Crystal & Symmetry & System & Theory & Remark & Result & measured \\
\hline
NdFe4B4 & P4_2/n & - & DFT (r2SCAN) & - & energy above the hull (EAH) 87 meV atom⁻¹; DOS at the Fermi level 0.42 per eV per atom; band value of the electronic specific heat coefficient 8.91 mJ/(mol K²); crystallographic density D$_{x}$ 6.98 g/cc; total magnetization excluding 4f moments 0.00 μB per formula unit & - \\
ZrTaSb & I4/mmm & - & DFT (r2SCAN) & - & energy above the hull (EAH) 13 meV atom⁻¹; cohesive energy 5.94 eV/atom; DOS at the Fermi level 0.45 per eV per atom; band value of the electronic specific heat coefficient 3.18 mJ/(mol K²); crystallographic density D$_{x}$ 10.35 g/cc; E$_{form}$ (SOC) -0.548 eV/atom & - \\
Hf3GeO8 & I-42m & - & r²SCAN, harmonic, at constant volume & - & constant-volume heat capacity at 298 K (r2SCAN, harmonic approximation) 220 J/(mol K) & - \\
ZrAu$_{6}$Ga & C2/m & - & DFT (r2SCAN) & - & energy above the hull (EAH) 64 meV atom⁻¹; cohesive energy 3.92 eV/atom; DOS at the Fermi level 0.23 per eV per atom; band value of the electronic specific heat coefficient 4.40 mJ/(mol K²); crystallographic density D$_{x}$ 15.73 g/cc; E$_{form}$ (SOC) -0.299 eV/atom & - \\
Ba$_{3}$Mg$_{7}$In$_{4}$ & C2/m & - & DFT (r2SCAN) & - & energy above the hull (EAH) 33 meV atom⁻¹; cohesive energy 2.29 eV/atom; DOS at the Fermi level 0.53 per eV per atom; band value of the electronic specific heat coefficient 17.4 mJ/(mol K²); crystallographic density D$_{x}$ 4.16 g/cc & - \\
PdIn2Sn2 & I41/amd & - & DFT (r2SCAN) & - & energy above the hull (EAH) 166 meV atom⁻¹; cohesive energy 3.21 eV/atom; DOS at the Fermi level 0.45 per eV per atom; band value of the electronic specific heat coefficient 5.25 mJ/(mol K²); crystallographic density D$_{x}$ 7.74 g/cc; E$_{form}$ (SOC) -0.126 eV/atom & - \\
AlB$_{4}$P$_{4}$Sb & Imm2 & - & PET-OMAD-S (machine-learned potential) & - & lowest Γ-point phonon frequency excluding acoustic modes (imaginary reported as negative) 103.9 cm-1; mean linear expansion coefficient α at 300 K 1.420 ppm/K; average Grüneisen parameter at 300 K 0.270; C$_{p}$(300 K) 174.1 J/(mol K); third-law entropy at 298.15 K 162.8 J/(mol K) & - \\
Ni$_{5}$AlB$_{2}$ & Immm & - & DFT (r2SCAN) & - & energy above the hull (EAH) 86 meV atom⁻¹; cohesive energy 5.22 eV/atom; DOS at the Fermi level 0.42 per eV per atom; band value of the electronic specific heat coefficient 7.92 mJ/(mol K²); crystallographic density D$_{x}$ 7.13 g/cc & - \\
Ca$_{5}$Ag$_{2}$ & C2/c & - & DFT (r2SCAN) & - & energy above the hull (EAH) 2 meV atom⁻¹; cohesive energy 2.51 eV/atom; DOS at the Fermi level 0.82 per eV per atom; band value of the electronic specific heat coefficient 13.58 mJ/(mol K²); crystallographic density D$_{x}$ 2.96 g/cc & - \\
Sc4Fe2O & I4/mmm & - & PBEsol+DMFT & - & linear specific heat coefficient γ 49.693 mJ/(mol K²) & - \\
Ti$_{2}$ZrMoS$_{8}$ & P2/m & uniaxial [100] strain of -1.5% & PBEsol+DMFT & - & linear specific heat coefficient γ 17.84 mJ/(mol K²) & - \\
Cr2Rh5 & C2/c & - & PBEsol+DMFT & - & linear specific heat coefficient γ 26.719 mJ/(mol K²) & - \\
MnIr$_{5}$Al$_{6}$ & Cmmm & - & DFT (r2SCAN) & - & energy above the hull (EAH) 41 meV atom⁻¹; cohesive energy 5.93 eV/atom; DOS at the Fermi level 0.19 per eV per atom; band value of the electronic specific heat coefficient 5.3 mJ/(mol K²); crystallographic density D$_{x}$ 12.32 g/cc; E$_{form}$ (SOC) -0.880 eV/atom & - \\
HgAuUTe3 & Cmcm & - & r²SCAN+rVV10 & - & energy above the hull (EAH) 89 meV atom⁻¹; cohesive energy 3.50 eV/atom; DOS at the Fermi level 0.31 per eV per atom; band value of the electronic specific heat coefficient 4.38 mJ/(mol K²); crystallographic density D$_{x}$ 9.71 g/cc; E$_{form}$ (SOC) -0.482 eV/atom & - \\
CaMg$_{3}$Au & P2$_{1}$/m & - & DFT (r2SCAN) & - & energy above the hull (EAH) 50 meV atom⁻¹; cohesive energy 2.50 eV/atom; DOS at the Fermi level 0.52 per eV per atom; band value of the electronic specific heat coefficient 6.10 mJ/(mol K²); crystallographic density D$_{x}$ 4.31 g/cc; E$_{form}$ (SOC) -0.382 eV/atom & - \\
ZrV$_{2}$SnSe$_{8}$ & C2 & two-dimensional crystal, 2-layer & PBEsol+DMFT & - & linear specific heat coefficient γ 31.61 mJ/(mol K²) & - \\
Ta$_{3}$Cr & Immm & - & DFT (r2SCAN) & - & energy above the hull (EAH) 96 meV atom⁻¹; cohesive energy 6.75 eV/atom; DOS at the Fermi level 0.91 per eV per atom; band value of the electronic specific heat coefficient 8.64 mJ/(mol K²); crystallographic density D$_{x}$ 15.03 g/cc; E$_{form}$ (SOC) 0.079 eV/atom & - \\
PrCoAl4 & Pmma & - & DFT (r2SCAN) & - & energy above the hull (EAH) 3 meV atom⁻¹; DOS at the Fermi level 0.24 per eV per atom; band value of the electronic specific heat coefficient 3.36 mJ/(mol K²); crystallographic density D$_{x}$ 4.80 g/cc & - \\
YZrFe$_{2}$CGe$_{2}$ & Cm & - & PBEsol+DMFT & - & linear specific heat coefficient γ 11.074 mJ/(mol K²) & - \\
PtZnIn & P$\bar{6}$2m & - & DFT (r2SCAN) & - & energy above the hull (EAH) 80 meV atom⁻¹; cohesive energy 3.66 eV/atom; DOS at the Fermi level 0.27 per eV per atom; band value of the electronic specific heat coefficient 1.89 mJ/(mol K²); crystallographic density D$_{x}$ 11.84 g/cc; E$_{form}$ (SOC) -0.455 eV/atom & - \\
MgIrP & P$\bar{6}$2m & - & DFT (r2SCAN) & - & energy above the hull (EAH) 20 meV atom⁻¹; cohesive energy 4.77 eV/atom; DOS at the Fermi level 0.18 per eV per atom; band value of the electronic specific heat coefficient 1.29 mJ/(mol K²); crystallographic density D$_{x}$ 9.40 g/cc; E$_{form}$ (SOC) -0.683 eV/atom & - \\
amorphous Al54Ba25Si16Zr5 oxide & - & - & r²SCAN+rVV10 & a learned potential made the glass & lattice vibrational entropy at 300 K 2.19 k_B per atom; ZPE 82.2 meV atom⁻¹ & - \\
V4CoIr4 & I4/mmm & - & DFT (r2SCAN) & - & energy above the hull (EAH) 122 meV atom⁻¹; cohesive energy 6.18 eV/atom; DOS at the Fermi level 0.72 per eV per atom; band value of the electronic specific heat coefficient 15.30 mJ/(mol K²); crystallographic density D$_{x}$ 14.26 g/cc; E$_{form}$ (SOC) -0.419 eV/atom & - \\
Co-alloyed CuAl (Co site fraction 4/10 on the Cu sublattice) & - & - & DFT (r2SCAN) & it fails the test of stability & relative formation volume -3.33 %; enthalpy of formation -0.295 eV/atom; energy relative to competing phases 0.064 eV/atom & - \\
Ta$_{6}$PdPt & Pm$\bar{3}$ & uniaxial [111] strain of -1.6% & PBEsol+DMFT & - & linear specific heat coefficient γ 16.544 mJ/(mol K²) & - \\
Ba2PdAu & P4/mmm & - & DFT (r2SCAN) & - & energy above the hull (EAH) 42 meV atom⁻¹; cohesive energy 3.55 eV/atom; DOS at the Fermi level 0.48 per eV per atom; band value of the electronic specific heat coefficient 4.48 mJ/(mol K²); crystallographic density D$_{x}$ 7.93 g/cc; E$_{form}$ (SOC) -0.640 eV/atom & - \\
Ca$_{8}$Pd$_{2}$Zn & Cm & - & DFT (r2SCAN) & - & energy above the hull (EAH) 73 meV atom⁻¹; cohesive energy 2.68 eV/atom; DOS at the Fermi level 0.74 per eV per atom; band value of the electronic specific heat coefficient 19.1 mJ/(mol K²); crystallographic density D$_{x}$ 2.86 g/cc & - \\
Pd$_{6}$BAs$_{2}$ & P2$_{1}$/c & - & DFT (r2SCAN) & - & energy above the hull (EAH) 87 meV atom⁻¹; cohesive energy 4.32 eV/atom; DOS at the Fermi level 0.38 per eV per atom; band value of the electronic specific heat coefficient 8.10 mJ/(mol K²); crystallographic density D$_{x}$ 9.86 g/cc & - \\
Sc$_{3}$Fe$_{7}$Cu$_{2}$ & R$\bar{3}$m & - & DFT (r2SCAN) & - & energy above the hull (EAH) 78 meV atom⁻¹; cohesive energy 4.45 eV/atom; DOS at the Fermi level 0.79 per eV per atom; band value of the electronic specific heat coefficient 22.4 mJ/(mol K²); crystallographic density D$_{x}$ 6.33 g/cc & - \\
nickel monosilicide (NiSi) & C2/m & double counting: fixed, bands: r2scan, kelvin: 600 & r²SCAN+DMFT at 600 K with a fixed double counting & - & percentage of magnetic-ion-derived states at the poorer edge of the DMFT gap E$_{g}$, reported as 0 if E$_{g}$ is zero or set by a wide band 0.00 %; electronic heat capacity coefficient by DMFT 1.4 mJ/(mol K²) & NiSi (Pnma): Sommerfeld coefficient 1.73 mJ/(mol K²) \\
PtCuNi & P3m1 & - & PBEsol+DMFT & - & linear specific heat coefficient γ 19.446 mJ/(mol K²) & - \\
ordered BaTe$_{0.75}$Se$_{0.25}$ & Pmmm & - & r²SCAN+rVV10 & - & phonon contribution to the entropy (T = 50 K) 19.4 J/(mol K); phonon contribution to the entropy (T = 100 K) 46.0 J/(mol K); phonon contribution to the entropy (T = 200 K) 78.2 J/(mol K); phonon contribution to the entropy (T = 298 K) 97.6 J/(mol K); phonon contribution to the entropy (T = 600 K) 132.2 J/(mol K); phonon contribution to the entropy (T = 1000 K) 157.6 J/(mol K) & - \\